Computed values

CdP4 (P21/c), at the r2SCAN geometry by G0W0@r2SCAN → computed electronic band gap 1.05 eV; vs lab value: band gap = 0.91 eV
Nb2Co3Pt4 (C2/m) by r2SCAN → local magnetic moment on Nb -0.15 Bohr magnetons
Ti3Ir2Si3 (P-62m), on the lattice of Ti3Ir2Ge3 by v2-sregTM → computed electronic band gap 0.00 eV
Ni2Rh5Pt (I4/mmm) by r2SCAN → bulk modulus K 254 GPa
C23H18Ag2N12 (P1) by r2SCAN+rVV10 → hole effective mass at 13° from the b axis 3.7 m₀, hole mass 14° off the bc-plane normal 18 m₀, hole effective mass perpendicular to the ab plane 42 m₀
NaScO2(10-14) (R-3m)/silicon(110) (Fd-3m) by r2SCAN+rVV10 → work per unit area to separate the interface into two free surfaces 0.910 J/m2, shortest distance across the interface 1.72 Å, interface dipole Δ -2.81 eV
MoTeS on WTe2 by r2SCAN+rVV10 with HSE06 band edges (remark: unreliable, as it has next to no gap) → ΔE_c (MoTeS relative to WTe2) -1.01 eV
Ca2In2S5 (P-3m1), at 300 K by r2SCAN+rVV10 → median group velocity of heat-carrying phonons along the direction of highest thermal conductivity 1.8 km/s, median lifetime of heat-carrying phonons along the direction of highest thermal conductivity 18 ps